DFT results

DFT-r2SCAN gives Mn4CuGa3 in I4/mmm a volume of 14.2 Å³ per atom.
DFT-r2SCAN predicts that cubic Ba1 F6 Li2 Sr1 in Fm-3m, no. 225 has a volume of 11.9 Å³ per atom.
DFT-PBE gives Cd1 Te1 a volume of 36.3 Å³ per atom. In experiments on it, the volume is 34.01 Å³/atom (diffraction).
DFT-r2SCAN gives LaLu2BiO6 in P21/m a volume of 14.6 Å³ per atom.
DFT-r2SCAN predicts that orthorhombic MoB has a volume of 10.3 Å³ per atom. Measurements on MoB (I41/amd) find a volume of 10.23 Å³/atom (diffraction).
PET-OMat-S+D3(BJ) (machine-learned potential) gives trigonal Cu1 S2 Sc1 in P3m1, no. 156 (uniaxially strained by +1.6% along [0001]) a volume of 17.7 Å³ per atom. Experiment gives unstrained Cu1 S2 Sc1 (P3m1) a volume of 18.40 Å³/atom (diffraction).
DFT-r2SCAN gives In2GaN3 in P-3m1 a volume of 11.6 Å³ per atom.
r²SCAN+U predicts that triclinic Br4 Fe1 K2 in P-1, no. 2 has a volume of 34.2 Å³ per atom.
DFT-PBE predicts that L12 ZrAl3 in Pm-3m has a volume of 17.3 Å³ per atom. In the lab, ZrAl3 (I4/mmm) shows a volume of 17.28 Å³/atom (diffraction).
GFN1-xTB (tight binding) gives CaF2-type NiSi2 a volume of 15.0 Å³ per atom. In the lab, it shows a volume of 13.17 Å³/atom (diffraction).
DFT-r2SCAN gives orthorhombic S2 Se1 Sn3 in Ama2, no. 40 a volume of 26.7 Å³ per atom.
DFT-r2SCAN predicts that hexagonal NbB2 has a volume of 9.2 Å³ per atom.
DFT-r2SCAN gives tetragonal Ge1 Mo1 Ti1 in P4/nmm, no. 129 a volume of 16.0 Å³ per atom.
DFT-PBE predicts that orthorhombic Al in Fmmm, no. 69 has a volume of 18.6 Å³ per atom. In the lab, Al (Fm-3m) shows a volume of 16.60 Å³/atom (diffraction).
PET-OMat-S (machine-learned potential) predicts that B2 CoAl in Pm-3m (+0.8% biaxial strain in the (001) plane) has a volume of 11.7 Å³ per atom.
DFT-r2SCAN gives hexagonal As3 Gd2 K1 Li2 in P-6m2, no. 187 a volume of 24.1 Å³ per atom.